According to HSE06, La2YBiO4Te2 in Amm2 (-3% uniaxial strain along [010]) has a calculated band-gap energy of 1.70 eV.

According to r2SCAN, La3Co in #62 has a main component Vzz of the EFG tensor at Co of 10.8 ×10²¹ V/m², a magnitude of the Co quadrupole coupling constant of 109 MHz and a highest Co NQR frequency of 23.4 MHz.

At the r2SCAN level, Cu2VO3(PO4) in Cm shows a calculated band-gap energy of 1.41 eV.

At the r2SCAN level, amorphous Co0.81W0.05B0.14 alloy (remark: a learned potential made the glass; this method failed its lab check) shows a lattice thermal conductivity κL at 300 K of 0.86 W/m-K.

According to r2SCAN+rVV10, NbSbTe4 in #36 has a Nb-4d N(EF) per eV per Nb atom of 0.38, a Sb-5s N(EF) per eV per Sb atom of 0.074, a Sb-5p N(EF) per eV per Sb atom of 0.14, a Te-5s N(EF) per eV per Te atom of 0.006 and a Te-5p N(EF) per eV per Te atom of 0.16.

At the G0W0@r2SCAN level, K2Mo3S13 in #157 shows a calculated QP gap at the G0W0 level of 2.78 eV.

At the r2SCAN level, Zr2Rh5Ga in #55 shows a NN Rh–Ga separation of 2.59 Å and a NN Zr–Rh separation of 2.73 Å.

At the r2SCAN level, Na5ReO6 in #12 shows an electron eff. mass (2° off the (100) normal) of 1.8 m_0, an electron effective mass along b of 1.9 m_0 and an effective mass of electrons at an angle of 2° to the crystallographic c axis of 2.9 m_0.

According to r2SCAN, Ca6Ni16Si7 in R3m has a rigidity modulus of 50 GPa and a modulus of elasticity of 133 GPa.

At the r2SCAN level, strontium bromate in #4 shows a static dielectric constant of 6.2.

At the HSE06 level, the F(O)–N(O) complex in alpha-tin(II) oxide in #129 shows a net spin moment at charge 0 of 0 Bohr magnetons.

According to r2SCAN, YCo2Si2 in #139 has an occupation n_4d per Y atom of 2.3, an Y 4d-band center vs. EF (occupied states) of -3.07 eV, an occupation n_3d per Co atom of 8.0, a Co 3d-band center vs. EF (occupied states) of -2.18 eV, an occupation n_3p per Si atom of 3.0 and a Si 3p-band center vs. EF (occupied states) of -3.78 eV.

According to r2SCAN, ScMg2Au in P4mm has a main component Vzz of the EFG tensor at Sc of 0.59 ×10²¹ V/m², an EFG asymmetry parameter η at the Sc site of 0.00, a magnitude of the Sc quadrupole coupling constant of 3.16 MHz and a highest Sc NQR frequency of 0.677 MHz.

At the r2SCAN level, K2Zr(BO3)2 in R-3m shows a ⟨V_Bader⟩(K) of 17.6 Å3, a ⟨V_Bader⟩(Zr) of 10.0 Å3, a ⟨V_Bader⟩(B) of 1.6 Å3 and a ⟨V_Bader⟩(O) of 15.5 Å3.

According to r2SCAN, FePd5Zn4 in #123 has a net magnetization of 0.31 T and a spin polarisation P(EF) of -35 %.

According to r2SCAN+rVV10, CsRb2Pb2Br7 in #12 has an electron effective mass of 0.33 m_0.

According to r2SCAN, CaPd2Au5 in #55 has an absorptive part of the interband relative permittivity at 0.5 eV of 74, an absorptive part of the interband relative permittivity at 0.75 eV of 54, an absorptive part of the interband relative permittivity at 1 eV of 34, an absorptive part of the interband relative permittivity at 1.25 eV of 23, an absorptive part of the interband relative permittivity at 1.5 eV of 20 and an absorptive part of the interband relative permittivity at 2 eV of 15.

At the r2SCAN level, Ta3Fe8Ga in P3m1 shows an E_f of -0.07 eV atom⁻¹.

According to r2SCAN, Ag5BiSe5 in C2/m has an elastic stiffness C46 of 1.1 GPa.

According to r2SCAN, BiInO4 in P2/c has a bulk modulus B of 146 GPa.

According to r2SCANh, In24Al7BN32 in #1 has a volume of 14.0 Å³ per atom.

At the r2SCAN level, CaLa2Si6 in P6/mmm shows a bare intraband plasma frequency ħω_p of 5.36 eV, a lowest unscreened intraband plasma energy over electric-field directions of 3.53 eV, an energy of the lowest plasmon mode of 14.11 eV, a plasmonic figure of merit −ε′/ε″ at 633 nm of 1.0, a total solar absorptance of an opaque surface of 34 % and a daylight transmittance of a 10 nm film of 39 %.

When ScN (Fm-3m) is measured, the highest zone-centre phonon is 340.7 cm⁻¹ (film, spectroscopic ellipsometry). At the PET-MAD-S 1.6 (machine-learned potential) level, rock-salt scandium(III) nitride in #225 (+4.5% uniaxial deformation along [111]) (remark: without LO-TO splitting) shows a highest optical phonon frequency at Γ of 328 cm^-1.

According to r2SCAN+rVV10, ZrSnSe3 in #62 has a volume of 27.1 Å³ per atom.